Calculations on HfTaC2 (P4/nmm) with PET-OMAD-S (machine-learned potential) yield a C44 of 129.3 GPa, a VRH Poisson's ratio of 0.239, a longitudinal sound velocity vl (polycrystalline) of 5.969 km/s, an aggregate shear-wave velocity VS of 3.497 km/s and a Debye characteristic temperature from elastic data of 511.1 K.
With DFT-r2SCAN, we obtain for Au (Fm-3m) a C44 of 26.17 GPa, a polarization-averaged intraband plasma energy of 9.143 eV, a directionally averaged resistivity–mean free path product of 8.507 10⁻¹⁶ Ω m², a VRH Poisson's ratio of 0.443, a longitudinal sound velocity vl (polycrystalline) of 3.097 km/s and an aggregate shear-wave velocity VS of 0.993 km/s. Experimentally, it has a C44 of 42 GPa (cubic, single crystal, 296.5 K), a plasma energy of 9 eV (Drude, interband term separate), a Poisson's ratio of 0.42 (fcc, as drawn), a longitudinal speed of sound of 3.25 km/s (polycrystal) and a transverse speed of sound of 1.2 km/s (polycrystal, 295 K).